{"compound": "K2MoCl6", "space_group": "Fm-3m", "method": "r2SCAN+U", "largest atomic moment [μB]": 1.44, "magnetisation [T]": 0.00, "lead of parallel spins over the best other order [meV per magnetic atom]": -1}
{"compound": "YFeNiPt3", "space_group": "P-6m2", "method": "DFT-r2SCAN", "largest atomic moment [μB]": 3.26, "magnetisation [T]": 0.46, "size of the spin polarisation at Fermi level [%]": 24, "lead of parallel spins over the best other order [meV per magnetic atom]": 8.4}
{"compound": "Mn3GeO6", "space_group": "R3", "method": "r2SCAN+U", "largest atomic moment [μB]": 4.12, "magnetisation [T]": 0.34, "lead of parallel spins over the best other order [meV per magnetic atom]": -30}
{"compound": "Mn3CrO6", "space_group": "P1", "method": "r2SCAN+U", "largest atomic moment [μB]": 3.84, "magnetisation [T]": 1.71, "size of the spin polarisation at Fermi level [%]": 100, "lead of parallel spins over the best other order [meV per magnetic atom]": 7}
{"compound": "K2Co3O6", "space_group": "P1", "method": "r2SCAN+U+rVV10", "largest atomic moment [μB]": 2.85, "magnetisation [T]": 0.00, "lead of parallel spins over the best other order [meV per magnetic atom]": -299.3}
{"compound": "Ag2MnF4", "space_group": "I4/mmm", "method": "r2SCAN+U", "largest atomic moment [μB]": 4.19, "magnetisation [T]": 0.00, "lead of parallel spins over the best other order [meV per magnetic atom]": -23}
{"compound": "Sc3ZnC", "space_group": "Pm-3m", "method": "DFT-r2SCAN", "largest atomic moment [μB]": 0.15, "magnetisation [T]": 0.11, "size of the spin polarisation at Fermi level [%]": 52, "lead of parallel spins over the best other order [meV per magnetic atom]": 12}
{"compound": "Mo2O5", "space_group": "C2/c", "method": "r2SCAN+U", "largest atomic moment [μB]": 1.51, "lead of parallel spins over the best other order [meV per magnetic atom]": -1.1}
{"compound": "TiFe4B8", "space_group": "Immm", "method": "DFT-r2SCAN", "largest atomic moment [μB]": 2.66, "magnetisation [T]": 0.00, "size of the spin polarisation at Fermi level [%]": 0.0, "lead of parallel spins over the best other order [meV per magnetic atom]": -28}
{"compound": "YCo2Ga5", "space_group": "P4/mmm", "method": "DFT-r2SCAN", "largest atomic moment [μB]": 1.19, "magnetisation [T]": 0.00, "size of the spin polarisation at Fermi level [%]": 0.0, "lead of parallel spins over the best other order [meV per magnetic atom]": -28}
{"compound": "LiV3O6", "space_group": "P1", "method": "r2SCAN+U", "largest atomic moment [μB]": 1.44, "magnetisation [T]": 0.48, "lead of parallel spins over the best other order [meV per magnetic atom]": 10}
{"compound": "Mg4FeO5", "space_group": "P-1", "method": "r2SCAN+U", "largest atomic moment [μB]": 3.44, "magnetisation [T]": 0.00, "lead of parallel spins over the best other order [meV per magnetic atom]": -7}
{"compound": "SrCaFe2O4", "space_group": "P4/mmm", "method": "r2SCAN+U+rVV10", "largest atomic moment [μB]": 3.36, "magnetisation [T]": 0.00, "lead of parallel spins over the best other order [meV per magnetic atom]": -133}
{"compound": "YFe2AsN", "space_group": "Cmcm", "method": "DFT-r2SCAN", "largest atomic moment [μB]": 2.39, "magnetisation [T]": 0.00, "size of the spin polarisation at Fermi level [%]": 0.0, "lead of parallel spins over the best other order [meV per magnetic atom]": -127}
{"compound": "Na2MnH2O", "space_group": "Cmc21", "method": "DFT-r2SCAN", "largest atomic moment [μB]": 3.52, "magnetisation [T]": 0.00, "lead of parallel spins over the best other order [meV per magnetic atom]": -121}
{"compound": "LiN", "space_group": "Immm", "method": "r2SCAN+rVV10", "remark": "the magnetic order is undecided", "largest atomic moment [μB]": 0.11, "magnetisation [T]": 0.16, "size of the spin polarisation at Fermi level [%]": 11, "lead of parallel spins over the best other order [meV per magnetic atom]": 3}
{"compound": "Gd6FeTe2", "space_group": "P-62m", "method": "DFT-r2SCAN", "largest atomic moment [μB]": 7.47, "magnetisation [T]": 2.11, "size of the spin polarisation at Fermi level [%]": 20, "lead of parallel spins over the best other order [meV per magnetic atom]": -96}
{"compound": "SmAg3(PO4)3", "space_group": "Fm-3c", "method": "DFT-r2SCAN", "remark": "4f moments left out", "largest atomic moment [μB]": 0.41, "magnetisation [T]": 0.00, "lead of parallel spins over the best other order [meV per magnetic atom]": -66}
{"compound": "Cs2CrO3", "space_group": "Cmcm", "method": "DFT-r2SCAN", "largest atomic moment [μB]": 1.37, "magnetisation [T]": 0.00, "lead of parallel spins over the best other order [meV per magnetic atom]": -76}
{"compound": "MnTiO3", "space_group": "R3c", "method": "r2SCAN+U", "largest atomic moment [μB]": 4.17, "lead of parallel spins over the best other order [meV per magnetic atom]": -21, "experiment": "ordered moment = 3.9 μB (for Mn, at 2 K, by neutron diffraction)"}
{"compound": "LiSrCaFeN2", "space_group": "P42/m", "method": "DFT-r2SCAN", "largest atomic moment [μB]": 2.43, "magnetisation [T]": 0.00, "lead of parallel spins over the best other order [meV per magnetic atom]": -1}
{"compound": "EuGaBS4", "space_group": "I222", "method": "DFT-r2SCAN", "largest atomic moment [μB]": 6.87, "magnetisation [T]": 0.55, "lead of parallel spins over the best other order [meV per magnetic atom]": 1}
{"compound": "ScOs2Si2", "space_group": "Pbcm", "method": "DFT-r2SCAN", "largest atomic moment [μB]": 0.32, "magnetisation [T]": 0.00, "size of the spin polarisation at Fermi level [%]": 0.0, "lead of parallel spins over the best other order [meV per magnetic atom]": -2}
{"compound": "Co5O6", "space_group": "C2/m", "method": "r2SCAN+U+rVV10", "remark": "the magnetic order is undecided", "largest atomic moment [μB]": 2.57, "magnetisation [T]": 0.76, "size of the spin polarisation at Fermi level [%]": 100, "lead of parallel spins over the best other order [meV per magnetic atom]": -18}